{"compound": "FeNdCa₂O₆", "space_group": "No. 7", "method": "hybrid DFT (HSE06)", "remark": "4f levels left out", "calculated VBM–CBM gap [eV]": 2.6}
{"compound": "Hf₅Se₄", "space_group": "No. 87", "method": "LDA (VWN)", "calculated VBM–CBM gap [eV]": 0.0}
{"compound": "Cu₂YMg₄(101̄1) surface", "space_group": "No. 166", "system": "4.1 Å film", "method": "hybrid DFT (HSE06)", "calculated VBM–CBM gap [eV]": 0.0}
{"compound": "Al₄GaInAs₆", "space_group": "No. 156", "method": "GW (G0W0 from r²SCAN)", "calculated VBM–CBM gap [eV]": 1.6}
{"compound": "NbGdO₄", "space_group": "No. 13", "experiment": "NbGdO4 (C2/c): optical gap = 4.93 eV (from a fit that allows for excitons, at an unstated temperature, by diffuse reflectance, on a powder)", "method": "r²SCANh", "calculated VBM–CBM gap [eV]": 4.8}
{"compound": "HfK₂Se₃", "space_group": "No. 36", "method": "hybrid DFT (HSE06)", "calculated VBM–CBM gap [eV]": 2.4}
{"compound": "Ga₃PtCd₃Ge₂", "space_group": "No. 189", "system": "on the lattice of Mg3PtGa3Ge2", "method": "DFT (LDA)", "calculated VBM–CBM gap [eV]": 0.0}
{"compound": "SnGa₂Tc", "space_group": "No. 113", "method": "hybrid DFT (HSE06)", "calculated VBM–CBM gap [eV]": 0.5}
{"compound": "CuY₂Ge₂O₈", "space_group": "No. 8", "method": "hybrid DFT (HSE06)", "calculated VBM–CBM gap [eV]": 4.0}
{"compound": "alpha-SnSe", "space_group": "Pnma", "experiment": "band gap = 0.86 eV (layered orthorhombic, 298 K)", "method": "DFT (LDA)", "calculated VBM–CBM gap [eV]": 0.6}
{"compound": "ZnCsAs", "space_group": "No. 129", "method": "hybrid DFT (HSE06)", "calculated VBM–CBM gap [eV]": 0.5}
{"compound": "CsGeSbCl6", "space_group": "P312", "system": "on the lattice of CsGeSbBr6", "method": "evGW0@PBEsol", "calculated VBM–CBM gap [eV]": 4.8}
{"compound": "VScCsF₆", "space_group": "No. 74", "method": "hybrid DFT (HSE06)", "calculated VBM–CBM gap [eV]": 2.8}
{"compound": "AuAg₃S₂(010) surface", "space_group": "No. 72", "system": "19.0 Å film", "method": "hybrid DFT (HSE06)", "calculated VBM–CBM gap [eV]": 1.8}
{"compound": "ScAsO₃", "space_group": "No. 15", "method": "DFT (r2SCAN)", "calculated VBM–CBM gap [eV]": 4.1}
{"compound": "Co2FeGa", "space_group": "P4/mmm", "experiment": "Co2FeGa (Fm-3m): band gap = 0 eV (metallic, no gap)", "method": "DFT (r2SCAN)", "calculated VBM–CBM gap [eV]": 0.0}